Computed values

formula; symmetry; case; experimental value; method; remark; result
Cs2SbHCl6; #8; -; -; DFT-HSE06; -; "computed smallest valence-to-conduction band separation at the same k-point 4.23 eV; computed Eg^SOC 3.84 eV; computed minimum direct band gap with spin-orbit coupling 4.15 eV"
beta-TaBiO4; -; -; band gap = 2.77 eV (powder, UV-visible diffuse reflectance), band gap = 3.06 eV (powder, UV-vis diffuse reflectance); DFT-HSE06; -; "computed smallest valence-to-conduction band separation at the same k-point 4.21 eV; computed Eg^SOC 3.80 eV; computed minimum direct band gap with spin-orbit coupling 3.82 eV"
Sn5SrSe6; #12; -; -; DFT-HSE06; -; "computed smallest valence-to-conduction band separation at the same k-point 0.38 eV; computed Eg^SOC 0.32 eV; computed minimum direct band gap with spin-orbit coupling 0.32 eV"
C8H12N2O4S2Zn; #4; -; -; DFT-HSE06; -; "computed smallest valence-to-conduction band separation at the same k-point 5.42 eV; computed Eg^SOC 5.39 eV"
LiBNH5; #61; -; -; DFT-HSE06; -; "computed smallest valence-to-conduction band separation at the same k-point 6.14 eV; computed Eg^SOC 5.67 eV"
Ti2Sc2O7; #12; -; -; DFT-r2SCAN; -; computed smallest valence-to-conduction band separation at the same k-point 4.34 eV
GaTl3Rb2Br6; #12; -; -; DFT-HSE06; -; "computed smallest valence-to-conduction band separation at the same k-point 3.29 eV; computed Eg^SOC 3.12 eV; computed minimum direct band gap with spin-orbit coupling 3.14 eV"
Bi2Mg2Ba; #70; -; -; DFT-HSE06; -; "computed smallest valence-to-conduction band separation at the same k-point 0.76 eV; computed Eg^SOC 0.20 eV; computed minimum direct band gap with spin-orbit coupling 0.20 eV"
Tl3LiF4; #31; -; -; DFT-HSE06; -; "computed smallest valence-to-conduction band separation at the same k-point 3.83 eV; computed Eg^SOC 3.46 eV; computed minimum direct band gap with spin-orbit coupling 3.66 eV"
TiLi5Cl8; #65; -; -; DFT-HSE06; -; computed smallest valence-to-conduction band separation at the same k-point 2.95 eV
GdLuO3; Pnma; -; -; DFT-HSE06; -; computed smallest valence-to-conduction band separation at the same k-point 6.08 eV
YPb2NaBr8; #10; -; -; r²SCAN+rVV10; -; "computed smallest valence-to-conduction band separation at the same k-point 3.54 eV; computed Eg^SOC 2.85 eV"
NaHfAsSe; R3m; -; -; DFT-HSE06; -; "computed smallest valence-to-conduction band separation at the same k-point 1.96 eV; computed Eg^SOC 0.83 eV; computed minimum direct band gap with spin-orbit coupling 1.76 eV"
CuErO2; #166; -; -; DFT-HSE06; 4f levels left out; computed smallest valence-to-conduction band separation at the same k-point 4.05 eV
CuCdCr4O8; I-4m2; -; -; DFT-HSE06; -; computed smallest valence-to-conduction band separation at the same k-point 2.29 eV
HSO3F; P212121; -; -; DFT-HSE06; -; "computed smallest valence-to-conduction band separation at the same k-point 8.40 eV; computed Eg^SOC 8.40 eV"
C14H23NO2; P-1; -; -; DFT-HSE06; -; "computed smallest valence-to-conduction band separation at the same k-point 6.17 eV; computed Eg^SOC 6.00 eV"
Yb4OCl6; #186; -; -; DFT-HSE06; -; "computed smallest valence-to-conduction band separation at the same k-point 3.04 eV; computed Eg^SOC 2.41 eV; computed minimum direct band gap with spin-orbit coupling 2.41 eV"
Rh2O3(II)-type Fe2O3; -; -; Fe2O3 (corundum, R-3c): smallest direct gap = 2.58 eV (photoelectrochemical spectral response); r²SCAN+U; -; computed smallest valence-to-conduction band separation at the same k-point 2.20 eV
ordered FrBr0.5Cl0.5; #166; -; -; DFT-HSE06; -; "computed smallest valence-to-conduction band separation at the same k-point 5.26 eV; computed Eg^SOC 4.96 eV; computed minimum direct band gap with spin-orbit coupling 5.05 eV"
Ba2CmF8; #12; -; -; DFT-HSE06; -; "computed smallest valence-to-conduction band separation at the same k-point 2.14 eV; computed Eg^SOC 1.99 eV"
PuIBrCl; #44; -; -; DFT-HSE06; -; computed smallest valence-to-conduction band separation at the same k-point 3.18 eV
CrGaGeO6; #102; -; -; DFT-HSE06; -; computed smallest valence-to-conduction band separation at the same k-point 1.15 eV
Mg2TiO6Se; #2; spin polarisation off; -; r²SCAN+rVV10; -; computed smallest valence-to-conduction band separation at the same k-point 3.85 eV